First-principles data

Co-Ti compound CoTi2 in Fm-3m by DFT-PBE → volume per atom 16.3 Å3/atom; vs lab value: CoTi2 (Fd-3m): volume 12.70 Å³/atom (diffraction)
Pb2MgF6 in I4/mmm by DFT-HSE06 → volume per atom 13.8 Å3/atom
hexagonal close-packed magnesium, -3% biaxial strain in the (0001) plane by MEAM (force field) → volume per atom 22.2 Å3/atom; vs lab value: unstrained Mg (P63/mmc): volume 23.79 Å³/atom (diffraction)
thallium bismuth oxide (TlBiO2) in R-3m by DFT-r2SCAN → volume per atom 18.2 Å3/atom
KSrLaTeO6 in F-43m by DFT-r2SCAN → volume per atom 15.0 Å3/atom
nickel chromium oxide (NiCrO3) in R32 by r²SCAN+rVV10 → volume per atom 9.3 Å3/atom
Y-Tl compound Y2Tl in P6_3/mmc by r²SCAN+rVV10 → volume per atom 27.9 Å3/atom
rutile osmium dioxide by DFT-PBEsol → volume per atom 10.5 Å3/atom; vs lab value: volume 10.75 Å³/atom (diffraction)
zinc blende ZnSe in F-43m, -0.75% biaxial strain in the (001) plane by PET-MAD-S 1.6 (machine-learned potential) → volume per atom 22.6 Å3/atom; vs lab value: unstrained ZnSe (F-43m): volume 22.55 Å³/atom (diffraction)
sodium lithium hydride (NaLi2H3) in Immm by DFT-r2SCAN → volume per atom 10.1 Å3/atom
lithium magnesium iridium antimonide (LiMgIrSb) in F-43m by DFT-r2SCAN → volume per atom 16.1 Å3/atom
K-Hg-In compound KHg2In2 in I4/mmm by DFT-r2SCAN → volume per atom 28.9 Å3/atom
Fe(OH)3 in R3c by DFT-r2SCAN → volume per atom 7.8 Å3/atom
rock-salt CaO in Fm-3m, at 12 GPa by rigid-ion Morse (force field) → volume per atom 12.6 Å3/atom; vs lab value: CaO (Fm-3m) at ambient pressure: volume 13.92 Å³/atom (298 K, diffraction)
barium tantalum molybdenum phosphide (Ba2TaMo3P4) in P4_2/mcm by DFT-PBE → volume per atom 21.3 Å3/atom
CuNi2O4 in Cmmm by DFT-r2SCAN → volume per atom 9.6 Å3/atom